We ran PET-OMat-S (machine-learned potential) on GaAl5P6 (P-4m2) (at 1 GPa) and found that its volume is 20.6 Å³/atom. When rhombohedral ZrFe2Cu (R3m, rhombohedral) is calculated with r²SCAN, the volume is 14.3 Å³/atom. When hexagonal RaNiO3 (P63/mmc, hexagonal) is calculated with r²SCAN+U, the volume is 14.0 Å³/atom. We ran r²SCAN on Fe7PtN2 (Fm-3m) and found that its volume is 11.2 Å³/atom. In the lab, VNi2 (Immm) shows a volume of 11.57 Å³/atom (diffraction). We ran mBEEF on Pt2Mo-type VNi2 and found that its volume is 11.0 Å³/atom. When Mg17PdZn11 (Cm) is calculated with r²SCAN, the volume is 18.1 Å³/atom. When monoclinic AgHfVO5 (C2/c, monoclinic) is calculated with r²SCAN, the volume is 14.2 Å³/atom. We ran r²SCAN on tetragonal Rh5AgGa4 (P4/mmm, tetragonal) and found that its volume is 14.0 Å³/atom.